{"formula": "RhSnS", "sg": "P21/c", "case": "electrons", "xc": "r2SCAN + spin-orbit coupling", "remark": "The undoped crystal's own electrons and holes change the coefficient by 10 μV/K or more up to 10¹⁹ per cm³ at 300 K, up to 10²⁰ at 600 K and up to 10²¹ at 900 K, and the second set's often at heavier doping and lower temperature too. Those values, of which some even have their sign reversed, hang on the gap, and on giving electrons and holes the same relaxation time. r2SCAN usually makes a gap too narrow. HSE06 gives these bands a gap of 0.53 eV", "thermoelectric power at 300 K and a carrier density of 1e+18 cm⁻³ [μV K⁻¹]": -110, "thermoelectric power at 300 K and a carrier density of 1e+19 cm⁻³ [μV K⁻¹]": -430, "thermoelectric power at 300 K and a carrier density of 1e+20 cm⁻³ [μV K⁻¹]": -249, "thermoelectric power at 300 K and a carrier density of 1e+21 cm⁻³ [μV K⁻¹]": -99}
{"formula": "Bi2GeO5", "sg": "Cmc21", "xc": "r2SCAN", "static dielectric constant": 33}
{"formula": "InP (110) [F-43m]/LiAlGe (110) [F-43m] heterostructure", "xc": "r2SCAN+rVV10 with HSE06 band edges", "ΔE_v (film relative to the substrate) [eV]": -1.28, "ΔE_c (film relative to the substrate) [eV]": -0.22}
{"formula": "CaRhAl", "sg": "Pnma", "xc": "r2SCAN", "L* value": 82, "a* value": -1, "CIELAB yellow-blue coordinate b*": 1, "chroma in the CIE L*a*b* colour space": 2}
{"formula": "Sr2Pd3P3", "sg": "Immm", "xc": "r2SCAN", "reflectance trough wavelength [nm]": 550, "reflectivity at the dip wavelength [%]": 35}
{"formula": "ordered Sr0.25Ca0.75Ge", "sg": "Cm", "xc": "PBEsol", "lowest Γ-point phonon frequency excluding acoustic modes (imaginary reported as negative) [cm⁻¹]": 86.93}
{"formula": "Ba6RhAu2S", "sg": "R3", "xc": "r2SCAN", "remark": "metallic, and in good metals electrons carry most of the heat", "B/G": 2.80, "speed of sound (longitudinal) [km/s]": 2.62, "transverse wave speed c_T [km/s]": 1.29, "mean sound velocity v_m [km/s]": 1.45, "Θ_D [K]": 125, "κ_ph,min [W m⁻¹ K⁻¹]": 0.24}
{"formula": "Ba4Zr3TeO12", "sg": "Im-3m", "xc": "r2SCAN", "bulk modulus B_0 [GPa]": 155}
{"formula": "HfTaFe4", "sg": "F-43m", "xc": "r2SCAN", "formation energy [eV atom⁻¹]": -0.2}
{"formula": "ZnAuF6", "sg": "P21/c", "xc": "r2SCAN", "remark": "without LO-TO splitting", "ω_max(Γ) [cm⁻¹]": 574}
{"formula": "diantimony triselenide (Sb2Se3)", "sg": "C2/m", "case": "(20-1) surface plane, Se-terminated, with Sb beneath, from the bulk band edges", "xc": "HSE06", "CBM depth below vacuum [eV]": 4.1, "measured": "Sb2Se3 (Pnma): surface electron affinity 4.15 eV"}
{"formula": "Ti53PdC27N27", "sg": "P1", "xc": "r2SCAN", "magnetization M [μB per atom]": 0.0}
{"formula": "Sc2Hf2N3", "sg": "C2/m", "case": "(001) surface plane", "xc": "r2SCAN", "surface energy [J/m^2]": 1.8}
{"formula": "Ba3NiOs2O9", "sg": "P-3m1", "xc": "r2SCAN+U", "number of 2p electrons per oxygen atom in filled states": 5.1, "mean energy of the filled oxygen 2p states measured from the valence band edge [eV]": -3.70}
{"formula": "Tl2Sb2O(PO4)2", "sg": "P21212", "case": "(100) surface", "xc": "r2SCAN", "surface ionization energy [eV]": 6.0}
{"formula": "TiNbO4", "sg": "P21/c", "xc": "r2SCAN+U", "EFG tensor eigenvalue V_zz for Ti [×10²¹ V/m²]": 3.87, "EFG asymmetry (Ti)": 0.13, "Ti NQCC (absolute value) [MHz]": 23.1, "frequency of the uppermost Ti NQR line [MHz]": 4.94, "EFG tensor eigenvalue V_zz for Nb [×10²¹ V/m²]": -5.91, "EFG asymmetry (Nb)": 0.52}
{"formula": "PbZnS2", "sg": "I-42d", "xc": "r2SCAN0", "theoretical energy gap [eV]": 2.8}
{"formula": "Tl3AtF2", "sg": "P21/m", "xc": "r2SCAN+rVV10 shifted to the HSE06 gap", "n(589 nm) at 11° from the a axis": 2.52, "refractive index n_b at 589 nm": 2.56, "principal refractive index at 589 nm (axis inclined 20° to c)": 2.65}
{"formula": "ScNiCu", "sg": "Imma", "case": "(121) surface plane, no spin", "xc": "r2SCAN", "surface energy [J/m^2]": 1.8}
{"formula": "Y2Ag3", "sg": "I4/mmm", "xc": "r2SCAN", "volume per atom [Å³ per atom]": 22}
{"formula": "LaPtAuGa2", "sg": "P4/nmm", "xc": "PBEsol + spin-orbit coupling", "plasma energy ħω_p [eV]": 4.1, "Fermi-surface rms of the electron group velocity [×10⁶ m/s]": 0.47, "logarithmic average phonon frequency ω_log [meV]": 7.5, "coupling-weighted RMS phonon energy [meV]": 11, "Eliashberg function moment 2∫ω α²F(ω) dω [meV²]": 84, "phonon energy at 50% of the integrated e-ph coupling strength λ [meV]": 7.2}
{"formula": "KCrSeS", "sg": "R3m", "xc": "r2SCAN", "volume per atom [Å³ per atom]": 22}
{"formula": "Sb2S2Se", "sg": "Immm", "xc": "HSE06", "remark": "doubtful", "theoretical energy gap [eV]": 0.3, "measured": "Sb2S2Se (alloy, Pnma): band gap 1.42 eV (film, optical transmission)"}
{"formula": "RuCu3", "sg": "Cmmm", "xc": "r2SCAN", "remark": "doubtful", "Fermi-surface average of v_F [10⁵ m/s]": 6.002}